Task: estimate the r2SCAN+U result for a neutral O vacancy in double perovskite Ba2NiMoO6 (Fm-3m) (O-rich).
Answer: formation enthalpy 4.8 eV

Q: What does r2SCAN, from the Fermi surface give for MnP (P63/mmc)?
A: The average unscreened plasma frequency is 2.88 eV.

Task: estimate the r2SCAN result for KReO4 (I41/a) (temperature: 300).
Answer: highest principal lattice thermal conductivity (LTC) at 300 K from an r2SCAN phonon BTE calculation 0.99 W/m-K, lowest directional κL at 300 K (r2SCAN, phonon BTE) 0.95 W/m-K, highest-to-lowest directional ratio of lattice thermal conductivity κl at 300 K obtained by solving the BTE with r2SCAN force constants 1.05, isotopically pure average lattice thermal conductivity at 300 K (r2SCAN, BTE) 0.96 W/m-K, Wigner coherence term as a fraction of the total lattice thermal conductivity at 300 K (r2SCAN, Boltzmann transport) 21 % and four-phonon (4ph) share of scattering among the phonons responsible for heat transport at 300 K from the Peierls–Boltzmann equation in r2SCAN 19 %

Task: estimate the PBE result for RuIrBe2 (Fm-3m).
Answer: ΔEf -0.4 eV atom⁻¹

In the lab, unstrained BP (zinc blende, F-43m) shows a highest zone-centre phonon of 794 cm⁻¹ (300 K, Raman scattering).
Q: What does PBEsol give for zinc-blende boron phosphide ((001) plane strained biaxially by +1.5%) (remark: without LO-TO splitting)?
A: The highest-frequency Γ mode without LO–TO splitting is 794 cm^-1.

Q: What does r2SCAN+rVV10 give for the radium tin sulfide Ra3SnS4 (No. 36)?
A: The ΔEf is -1.9 eV atom⁻¹.

Q: What does HSE06 give for alpha-lithium azide?
A: The net spin moment is 0.0 Bohr magnetons per atom.

Task: estimate the HSE06 result for the cesium sodium platinum phosphide CsNaPtP2 (No. 63).
Answer: computed bandgap 1.0 eV